orthorhombic AlLa₃O₆ (space group Cmc2₁) (pH: 7) was studied in a Pourbaix diagram (r²SCAN, with tabulated energies of ions and oxides), where its driving force to decompose in water at pH 7 and 1.23 V equals 0.29 eV per atom, its share of its atoms other than O and H that dissolve or leave as gas at pH 7 and 1.23 V equals 75 % and its volume of the solids with oxygen that it turns into at pH 7 and 1.23 V, over its own equals 0.3.

trigonal Cs₂HfF₆ (cesium hexafluorohafnate) (space group P3̄m1) (pH: 7) was studied in a Pourbaix diagram (r²SCAN, with tabulated energies of ions and oxides), where its driving force to decompose in water at pH 7 and 1.23 V equals 0.27 eV per atom, its share of its atoms other than O and H that dissolve or leave as gas at pH 7 and 1.23 V equals 89 % and its volume of the solids with oxygen that it turns into at pH 7 and 1.23 V, over its own equals 0.2.

monoclinic CoHg₄Ag₈Ge₃O₁₆ (space group C2) (pH: 7) was studied in a Pourbaix diagram (r²SCAN, with tabulated energies of ions and oxides), where its driving force to decompose in water at pH 7 and 1.23 V equals 0.20 eV per atom, its share of its atoms other than O and H that dissolve or leave as gas at pH 7 and 1.23 V equals 88 % and its volume of the solids with oxygen that it turns into at pH 7 and 1.23 V, over its own equals 0.1.